crystal; symmetry; theory; result; measured
tetragonal MnWNb6; I4/mmm; r2SCAN meta-GGA; "shear modulus 52.8 GPa; elastic modulus 143 GPa; negative ratio of transverse to axial strain 0.36; crystal density 9.67 g/cm3; incompressibility K 168 GPa; universal anisotropy factor AU 0.24"; -
orthorhombic Ag3Hf; Pmmn; r2SCAN meta-GGA; "crystal density 11.64 g/cm3; cohesive energy per atom 3.72 eV per atom; electronic DOS g(EF) 0.516 per eV per atom"; -
orthorhombic Bi4Ca4Sr3; Immm; r²SCAN+rVV10; formation enthalpy -0.95 eV per atom; -
scheelite NbLaO4; -; HSE06 hybrid DFT; calculated band-gap energy 5.88 eV; NbLaO4 (monoclinic fergusonite, C2/c): band gap 4.35 eV (powder, UV-vis diffuse reflectance)